Simulation summary

Al₃PSb₂ (I4̄m2, tetragonal), +1.12% shear strain between [001] and [100] by PBEsol -> orientationally averaged effective hole mass (harmonic average) 0.209 m0, strain energy 0.415 meV atom⁻¹, shearing stress 0.456 GPa
MnNiTl₂Cl₆ (P4/mmm, tetragonal) by r2SCAN+U+rVV10 -> E_form -1.27 eV/atom
InTlS₂-II by r2SCAN+rVV10 -> volume per atom 23.8 Å^3/atom; vs measured: volume = 23.39 Å³/atom (diffraction)
AcPt2Si2 (P4/nmm) by r2SCAN -> mass per unit volume 11.64 g/cc, energy relative to competing phases -67 meV atom⁻¹, E_coh 5.95 eV/atom, total density of states (TDOS) at EF 0.51 per eV per atom
Co₂NaO₄ (P1̄, triclinic) by r2SCAN+U -> maximum magnetic moment on an individual atom 1.04 μB, magnetisation μ0M 0.00 T, FM stabilisation energy against the most favourable competing order -15 meV per magnetic atom; vs measured: Na0.5CoO2 (alloy, Pmmn): ordered moment = 0.34 μB (for Co, Co1 site (larger moment), low temperature, neutron diffraction)
NaAgC2 (P4/mmm) by r2SCAN -> mass per unit volume 3.50 g/cc, energy relative to competing phases 395 meV atom⁻¹, E_coh 4.43 eV/atom
TaO₅As (P2₁/c, monoclinic) by r2SCAN -> net magnetic moment μ 0.00 μ_B/atom
AlTi₂C MAX phase, +3% biaxial strain in the (0001) plane, other dimensions held by PBEsol -> mean nearest-neighbour (NN) spacing 2.323 Å, shortest Al–X distance (X in the first shell) 2.917 Å, longest Al bond length in the first coordination shell 3.129 Å
Ir₃V (P6₃/mmc, hexagonal) by PBE -> net magnetic moment μ 0.00 μ_B/atom
kotulskite (PdTe), +0.75% biaxial strain in the (0001) plane by PBEsol -> electrical resistivity at 300 K 21.5 μΩ·cm; vs measured: unstrained PdTe (NiAs-type hexagonal, P63/mmc): resistivity = 61.7 μΩ cm (single crystal, 300 K, four-probe resistivity)
NbS₂Br₂ (P1̄, triclinic) by r2SCAN+rVV10 -> conduction-band density of states effective mass 2.95 m0, smallest principal value of the conduction-band effective mass tensor 0.71 m0, effective electron mass mn* in the direction of largest mass 14.29 m0, interband spacing to the next-higher band at the electron band edge 0.63 eV, hole density-of-states effective mass 5.02 m0, smallest principal effective mass of holes 1.34 m0
InMg₄Ca₃Sr₂ (R3̄m, rhombohedral) by PBE -> E_form -0.15 eV/atom
TlCuO2 (R-3m) by r2SCAN -> mass per unit volume 8.15 g/cc, energy relative to competing phases 106 meV atom⁻¹, E_coh 3.57 eV/atom, total density of states (TDOS) at EF 0.26 per eV per atom
CuGaO2 with 5% CuAlO2, doped with 10^19.6 cm⁻³ Mg, grown at 650 °C with anion share 0.5 and copper share 1 and 10^0 bar of hydrogen, annealed at 500 °C by our DFT code (r2SCAN) (remark: hydrogen from H2 or its compound with the anion, whichever gives it the lower chemical potential) -> decimal logarithm of the hole number density per cubic centimetre 18.92, dopant supersaturation -0.714 eV
MoTe2 with 20% MoSe2, doped with 10^20.52 cm⁻³ Ti, grown at 800 °C with anion share 0.8 by VASP (PBEsol with hybrid band edges) -> log10 of the solid solubility limit in atoms/cm³ 19.26, dopant supersaturation 0.580 eV
FeLiAs (P6₃mc, hexagonal) by r2SCAN -> mass per unit volume 4.90 g/cc, E_coh 3.29 eV/atom, total density of states (TDOS) at EF 0.37 per eV per atom